Simulation summary

## SrYScTe4 in P2/m
hybrid DFT (HSE06) results
heat of formation: -1.7 eV/atom

## Co5Al3 in Im-3m
MACE-MPA-0 (machine-learned potential) results
heat of formation: -0.4 eV/atom

## Ag₄AlGa₂InS₈ in C2/m, #12
PET-OMAD-S (machine-learned potential) results
heat of formation: -0.5 eV/atom

## FeO₄RhZn in Imma, #74
r²SCAN+U results
heat of formation: -1.5 eV/atom

## Cu₂Hf₃Si₄ in C2/m, #12
DFT (PBEsol) results
heat of formation: -0.6 eV/atom

## Mg₂SrY in Fm3̄m, #225
rMS-RPBEl results
heat of formation: 0.0 eV/atom

## barium calcium carbonate (BaCa(CO₃)₂) in C2/c, #15
DFT (r2SCAN) results
heat of formation: -2.4 eV/atom

## Fe₇Ge in Fm3̄m, #225
DFT (r2SCAN) results
heat of formation: 0.0 eV/atom

## α-quartz beryllium fluoride in P3₁21, #152
DFT (r2SCAN) results
heat of formation: -3.5 eV/atom
experimental value: formation enthalpy -1027 kJ/mol (298 K, Kubaschewski thermochemical tables)

## Br₄HgTc in P1̄, #2
r²SCAN+rVV10 results
heat of formation: -0.5 eV/atom

## CdSSnTe in I4̄m2, #119
PET-OMAD-S (machine-learned potential) results
heat of formation: -0.3 eV/atom

## CaMn2F10 in C2
r²SCAN+U results
heat of formation: -2.9 eV/atom

## CuRhZr₂ in Cmmm, #65, 2/2 superlattice
BEEF-vdW results
remark: doubtful
heat of formation: -0.5 eV/atom

## Ag₄InZn₈ in Pmm2, #25
DFT (r2SCAN) results
heat of formation: 0.0 eV/atom

## BaCaGe3 in Cmcm
DFT (r2SCAN) results
heat of formation: -0.6 eV/atom

## LuSe₄V in I4₁/a, #88
r²SCAN-L results
heat of formation: -1.0 eV/atom